Calculated properties

## RbCuMgF₆ (rubidium copper magnesium fluoride) (Imma)
r²SCAN results
energy above the hull (EAH): 0.0 meV atom⁻¹
cohesive energy Ec: 4.04 eV atom⁻¹
mass per unit volume: 3.70 g/cc

## ZnSiAsP (I2₁2₁2₁)
r²SCAN results
energy above the hull (EAH): 8 meV atom⁻¹
cohesive energy Ec: 3.43 eV atom⁻¹
mass per unit volume: 4.11 g/cc

## YCo₂CmO₆ (Pmc2₁)
r2SCAN+U results
remark: One compound that might be among its lowest competing phases, Co3Cm4O10 (structure by analogy, space group P2_1/c, with 68 atoms in its primitive cell), went uncalculated, so the energy above the hull may be too low
energy above the hull (EAH): 28 meV atom⁻¹

## Na3Sc2NpS6 (C2/m)
r²SCAN results
energy above the hull (EAH): 15 meV atom⁻¹
cohesive energy Ec: 4.75 eV atom⁻¹
mass per unit volume: 3.79 g/cc
SOC-corrected formation energy: -1.946 eV atom⁻¹

## C₁₀H₉N₃O₄ (P1̄)
r2SCAN+rVV10 results
energy above the hull (EAH): 417 meV atom⁻¹
cohesive energy Ec: 4.90 eV atom⁻¹
mass per unit volume: 1.63 g/cc

## Li₂FeCr(PO₄)₂ (P2₁/m)
r2SCAN+U results
energy above the hull (EAH): 43 meV atom⁻¹
mass per unit volume: 3.50 g/cc

## KAuBr4 (P21/c)
r2SCAN+rVV10 results
energy above the hull (EAH): 0.0 meV atom⁻¹
cohesive energy Ec: 2.61 eV atom⁻¹
mass per unit volume: 4.92 g/cc
SOC-corrected formation energy: -0.836 eV atom⁻¹
experimental value: density 4.84 g/cm³ (pycnometry), formation enthalpy -0.8397 eV/atom (isoperibol solution calorimetry)

## Ca3GaP3 (Pnma)
r²SCAN results
energy above the hull (EAH): 0.0 meV atom⁻¹
cohesive energy Ec: 3.95 eV atom⁻¹
mass per unit volume: 2.95 g/cc

## C₂₀H₁₆N₂O₂ (P1̄)
r2SCAN+rVV10 results
energy above the hull (EAH): 360 meV atom⁻¹
cohesive energy Ec: 5.10 eV atom⁻¹
mass per unit volume: 1.42 g/cc

## ErFeO3 (Pnma)
r2SCAN+U results
remark: 4f levels left out
energy above the hull (EAH): 0.0 meV atom⁻¹
mass per unit volume: 8.14 g/cc
total magnetic moment without the 4f contribution: 0.00 μB per formula unit
experimental value: density 8.08 g/cm³ (orthorhombic perovskite)

## K₄P₂O₆·4H₂O (Cc)
r²SCAN results
energy above the hull (EAH): 37 meV atom⁻¹
cohesive energy Ec: 4.09 eV atom⁻¹
mass per unit volume: 2.20 g/cc

## RbKAgSb (rubidium potassium silver antimonide) (P2₁/m)
r2SCAN+rVV10 results
energy above the hull (EAH): 0.0 meV atom⁻¹
cohesive energy Ec: 2.40 eV atom⁻¹
mass per unit volume: 4.20 g/cc
SOC-corrected formation energy: -0.474 eV atom⁻¹

## Ba₂CuTeS₅ (Cmc2₁)
r2SCAN+rVV10 results
energy above the hull (EAH): 75 meV atom⁻¹
cohesive energy Ec: 4.09 eV atom⁻¹
mass per unit volume: 4.59 g/cc
SOC-corrected formation energy: -1.144 eV atom⁻¹

## vesignieite (BaCu₃V₂O₈(OH)₂) (C2/m)
r²SCAN results
energy above the hull (EAH): 0.0 meV atom⁻¹
cohesive energy Ec: 4.98 eV atom⁻¹
mass per unit volume: 4.69 g/cc
experimental value: BaCu3V2O8(OH)2 (vesignieite): density 4.682 g/cm³ (single crystal, calculated specific gravity, X-ray cell)

## MgAl4VO8 (R3m)
r2SCAN+U results
energy above the hull (EAH): 70 meV atom⁻¹
mass per unit volume: 3.85 g/cc

## RbBiZnF₆ (rubidium bismuth zinc fluoride) (P3̄1c)
r²SCAN results
energy above the hull (EAH): 82 meV atom⁻¹
cohesive energy Ec: 3.73 eV atom⁻¹
mass per unit volume: 4.57 g/cc
SOC-corrected formation energy: -2.583 eV atom⁻¹